{"compound": "tetragonal BaRhZnIn2", "space_group": "P4/mmm", "method": "r²SCAN", "site moments (Ba) [μB]": 0.06, "site moments (Rh) [μB]": 0.08}
{"compound": "monoclinic Ti2Nb3Cu2", "space_group": "C2/m", "method": "r²SCAN", "site moments (Ti) [μB]": 0.57, "site moments (Cu) [μB]": 0.04}
{"compound": "hexagonal Sc6IrSn2", "space_group": "P-62m", "method": "r²SCAN", "site moments (Ir) [μB]": 0.05, "site moments (Sn) [μB]": -0.05}
{"compound": "tetragonal Ti2Co", "space_group": "I4/mmm", "method": "r²SCAN", "site moments (Ti) [μB]": -0.19, "site moments (Co) [μB]": 1.27}
{"compound": "rhombohedral CaFeO3", "space_group": "R-3c", "method": "r2SCAN+U", "site moments (Fe) [μB]": 3.48, "site moments (O) [μB]": 0.06, "experiment": "CaFeO3 (Pnma): ordered moment = 3.5 μB (for Fe, the larger of two Fe moments, in a spiral model, at 15 K, by neutron diffraction, on a powder)"}
{"compound": "rhombohedral Y2MgCo9", "space_group": "R3m", "method": "r²SCAN", "site moments (Mg) [μB]": -0.10}
{"compound": "ScTiAu6", "space_group": "Pmm2", "method": "r²SCAN", "site moments (Ti) [μB]": 0.49}
{"compound": "orthorhombic Cu2AlF6", "space_group": "Pnnm", "method": "r²SCAN", "site moments (Cu) [μB]": 0.43}
{"compound": "triclinic In2USnBr8", "space_group": "P-1", "method": "r2SCAN+U", "site moments (U) [μB]": 1.97}
{"compound": "triclinic C24H26Co", "space_group": "P-1", "method": "r2SCAN+rVV10", "site moments (Co) [μB]": 0.80}
{"compound": "monoclinic CrNpOSe2", "space_group": "C2/m", "method": "r²SCAN", "site moments (Np) [μB]": 3.32}
{"compound": "monoclinic K3EuV2O8", "space_group": "P21/m", "method": "r²SCAN", "site moments (Eu) [μB]": 5.95}
{"compound": "tetragonal La2Co2SnSi", "space_group": "P4mm", "method": "r²SCAN", "site moments (Co) [μB]": 1.48}
{"compound": "CoFe3Sb2(PO4)6", "space_group": "R3", "method": "r2SCAN+U", "site moments (Co) [μB]": -2.97}
{"compound": "monoclinic CoCr3(PO4)4", "space_group": "Pm", "method": "r2SCAN+U", "site moments (Co) [μB]": -2.98}
{"compound": "monoclinic Fe2Co3Pt4", "space_group": "C2/m", "method": "r²SCAN", "site moments (Fe) [μB]": 3.32}
{"compound": "tetragonal Li2CaLuF8", "space_group": "I-4", "method": "r²SCAN", "site moments (Lu) [μB]": 0.13}
{"compound": "monoclinic Na3WF8", "space_group": "C2/c", "method": "r2SCAN+U", "site moments (W) [μB]": 0.50}
{"compound": "V6MnGa", "space_group": "Pm-3", "method": "r²SCAN", "site moments (V) [μB]": 0.34, "site moments (Mn) [μB]": -2.55}
{"compound": "orthorhombic CsRb2CuCl5", "space_group": "Ibam", "method": "r2SCAN+rVV10", "site moments (Cu) [μB]": 0.60}
{"compound": "orthorhombic perovskite BaPuO3", "method": "r2SCAN+U", "site moments (Pu) [μB]": 3.57}
{"compound": "LaY2Sn", "space_group": "P4/mmm", "method": "r²SCAN", "site moments (La) [μB]": 0.27, "site moments (Y) [μB]": 0.35, "site moments (Sn) [μB]": -0.03}
{"compound": "AmS2", "space_group": "P21/c", "method": "r²SCAN", "site moments (Am) [μB]": 5.96}
{"compound": "cubic Sr4CuFe3O12", "space_group": "Im-3m", "method": "r2SCAN+U", "site moments (Cu) [μB]": -0.82, "site moments (Fe) [μB]": 3.24}
{"compound": "monoclinic RbPuO3Cl", "space_group": "P21/m", "method": "r2SCAN+U", "site moments (Pu) [μB]": 1.69}
{"compound": "triclinic CrV3Se6", "space_group": "P-1", "method": "r²SCAN", "site moments (Cr) [μB]": 3.09}
{"compound": "monoclinic MgMnTi(PO4)3", "space_group": "Cc", "method": "r2SCAN+U", "site moments (Mn) [μB]": 3.29}
{"compound": "monoclinic Na2CeCrSe4", "space_group": "P2/m", "method": "r²SCAN", "site moments (Ce) [μB]": 0.84, "site moments (Cr) [μB]": 3.22}
{"compound": "RaNiIO6", "space_group": "P312", "method": "r²SCAN", "site moments (Ni) [μB]": 0.87}
{"compound": "monoclinic Na2NpPuCl8", "space_group": "P2/m", "method": "r2SCAN+rVV10", "site moments (Np) [μB]": 3.66, "site moments (Pu) [μB]": 4.69}
{"compound": "monoclinic BaBeUS4", "space_group": "P21/m", "method": "r²SCAN", "site moments (U) [μB]": 1.92}
{"compound": "tetragonal Sc2Fe5GaB2", "space_group": "P4/mbm", "method": "r²SCAN", "site moments (Sc) [μB]": -0.38, "site moments (Ga) [μB]": -0.07, "site moments (B) [μB]": -0.18}